Computed values

At the DFT (r2SCAN) level, cubic BaFeO3 (Pm-3m) shows a lattice constant a of 3.939 Å, a density of 6.551 g/cm³, a mean distance to the nearest neighbour of 2.133 Å, a shortest distance from Ba to its first shell of neighbours of 2.786 Å and a longest distance from Ba to its first shell of neighbours of 2.786 Å. In the lab, BaFeO3 (Pm-3m) shows a = 3.97 Å (cubic perovskite, powder). In the lab, BaFeO3 (perovskite type) shows a density of 6.303 g/cm³ (X-ray cell volume). According to r2SCAN0, Rb3Ba2W2O8(AsO4) (P2_1) has a formation energy of -2.42 eV/atom. According to r2SCAN+rVV10 with HSE06 band edges, the cubic CdTe(111)B/hexagonal MoS2(0001) interface has a valence offset (film less substrate) of 0.63 eV and a conduction offset (film less substrate) of 0.48 eV. According to DFT (r2SCAN), DyPd2Sn (Fm-3m) has a states at the Fermi level of 0.46 per eV per atom. According to DFT (r2SCAN), CaIrP (Pmc2_1) has a mean Bader basin volume (Ca) of 13.1 Å³, a mean Bader basin volume (Ir) of 25.1 Å³ and a mean Bader basin volume (P) of 19.9 Å³. At the SevenNet-0 (machine-learned potential) level, BaSrNi2Sn2 (Cm) (SL with (m, n) = (1, 1)) shows a bulk modulus of 33 GPa. According to DFT (LDA), C4H8N10O8 (P-1) (remark: doubtful) has an electron effective mass of 3.78 m_e. At the hybrid DFT (HSE06) level, Pb2CoPuO6 (C2/m) shows a calculated least direct gap of 1.95 eV. At the DFT (r2SCAN) level, CsBiO2 (C2/c) (temperature: 300 K) shows a median speed (heat carriers along the worst direction) of 0.86 km/s and a median lifetime (heat carriers along the worst direction) of 9.0 ps. According to r2SCAN shifted to the HSE06 gap, NaBaAgH4 (P3m1) has a refractive index at long wavelengths of 2.10, an electronic permittivity of 4.41, a refractive index at 589 nm of 2.23, a birefringence at long wavelengths of 0.011, a birefringence at 589 nm of 0.027 and a Abbe number of 11. At the r2SCAN+U level, Bi2FeTiO6 (P1) (at 300 K) shows a frequency below which heat is carried (50%) of 40 cm-1 and a frequency below which heat is carried (90%) of 196 cm-1. According to hybrid DFT (HSE06), Fe3O2(O2)3 (R-3m) has a calculated band gap of 0.08 eV. At the HSEsol level, ordered Mg0.75Cd0.25Se (R-3m) shows a calculated band gap of 1.83 eV. At the DFT (r2SCAN) level, Bi2SiO5 (C2/c) (temperature: 300 K) shows a frequency below which heat is carried in 100 nm grains (50%) of 59 cm-1 and a frequency below which heat is carried in 100 nm grains (90%) of 397 cm-1. According to r2SCAN+U, CuCdCr4O8 (I-4m2) has a calculated least direct gap of 0.57 eV. At the hybrid DFT (HSE06) level, CuNbO3Cl (P-1) shows a calculated band gap of 3.15 eV.